DFT results

crystal & space group & case & method & remark & result & measured \\
\hline
Sm$_2$Mn$_3$Sb$_4$S$_{12}$ & C2/m & - & rVV10 & - & ΔE$_f$ -0.8 eV per atom & - \\
Mg$_2$PtGe & P2$_1$/m & - & r²SCAN & - & Pt 5d contribution to N(E$_F$) in states per eV per Pt atom 0.24; Ge 4s contribution to N(E$_F$) in states per eV per Ge atom 0.045; Ge 4p contribution to N(E$_F$) in states per eV per Ge atom 0.66 & - \\
Sr$_2$Pd$_4$P$_3$ & I$\bar{4}$m2 & - & r²SCAN & - & B$_0$ 105 GPa & - \\
P63/m Ba4Ta2O9(0001) on Fm-3m Na2O(111) & - & - & r2SCAN+rVV10 & - & W$_{sep}$ 1.09 J m⁻²; minimum distance across the interface d$_{min}$ 2.11 angstrom; interface dipole barrier -0.92 eV & - \\
BaPdSi & P2$_1$/c & - & r²SCAN & - & spectral width of the indefinite-permittivity range 0.00 eV; average interband ε₂ between 800 and 2500 nm 26 & - \\
Rh$_2$ZnGe & P4/mmm & - & HSE & - & lowest zone-center optical phonon frequency (negative if imaginary) 91.35 cm⁻¹ & - \\
half-Heusler HfCoBi & - & - & r²SCAN & signs depend on the cell's orientation & ionic Pockels tensor component r$_{41}$^ion -1.20 pm/V & - \\
CoNi$_2$AgAl$_4$ & P4/mmm & neutral nickel monovacancy ($\mathrm{V_{Ni}}$), 32-atom simulation cell & GGA-PBEsol & - & density of states N(E) averaged over approximately E$_F$ ± 0.4 eV 0.463 states/eV per atom; spin polarization near E$_F$ -4.42 %; total spin moment m$_s$ of the cell 1.309 Bohr magnetons; maximum local spin moment 0.312 Bohr magnetons & - \\
CaLaAsTe & R3m & - & r2SCAN+rVV10 & - & average vibrational frequency of the calcium atoms 162 cm⁻¹; average vibrational frequency of the lanthanum atoms 108 cm⁻¹; average vibrational frequency of the arsenic atoms 141 cm⁻¹; average vibrational frequency of the tellurium atoms 96 cm⁻¹ & - \\
AgIn(SeO$_4$)$_2$ & C2/m & - & TASK & - & computed E$_g$,dir^TASK − E$_g$,fund^TASK 0.16 eV & - \\
Al$_2$SSe$_2$ & I4$_1$md & neutral aluminum monovacancy ($\mathrm{V_{Al}}$), 30-atom supercell, elemental reference states & HSE & doubtful: it includes the strain energy of another functional's geometry & E$_{form}$ 4.1 eV & - \\
Cs$_2$AgCl$_3$ & Pnma & - & r2SCAN+rVV10 & - & Pugh ratio (K/G) 2.51; longitudinal sound velocity v$_L$ 2.72 km/s; shear wave velocity 1.39 km/s; Debye-averaged speed of sound 1.56 km/s; Debye temperature (Θ$_D$) 144 K; κ$_L$,min 0.29 W m⁻¹ K⁻¹ & - \\
BiO(IO$_3$) & Pca2$_1$ & - & SCAN & - & lattice parameter along the a axis 5.635 angstrom; cell length b 11.069 angstrom; lattice parameter c 5.724 angstrom & a = 5.658, b = 11.039, c = 5.748 Å (296 K, diffraction, on the paper's own axes) \\
MgFe$_6$P$_4$ & P$\bar{6}$m2 & - & r²SCAN & - & volume dependence of the magnetic moment, ∂ln m/∂ln V 2.52; B 119 GPa & - \\
TbNiZn$_{11}$ & C2/m & - & r2SCAN, harmonic & - & ω$_{max}$ (r2SCAN) 292 cm⁻¹; r2SCAN frequency of the softest cell-doubling mode (imaginary shown as negative) 35 cm⁻¹; upper-to-lower edge frequency ratio of the lowest phonon band gap (r2SCAN, 1 if no gap) 1; harmonic vibrational heat capacity per unit volume at 298 K calculated with r2SCAN 2.699 MJ/(m³·K) & - \\
Mg$_2$Al & C2/m & - & r²SCAN & - & real permittivity ε′ at 633 nm -36; imaginary part of the dielectric constant at a wavelength of 633 nm 15 & - \\